Computed values

BaPtSi3 (space group I4mm) / r2SCAN / length of lattice vector a 4.421 Å / lattice constant c 10.09 Å [expt.: a = 4.409 Å (X-ray powder diffraction)]